{"formula": "MgTe", "sg": "P-3m1", "expt.": "MgTe (P63mc): formation enthalpy = -208 kJ/mol (powder, tabulated experimental enthalpy)", "xc": "r2SCAN+rVV10", "energy of formation [eV/atom]": -1.0}
{"formula": "Zr2WO7", "sg": "P1", "xc": "r2SCAN+rVV10", "energy of formation [eV/atom]": -3.0}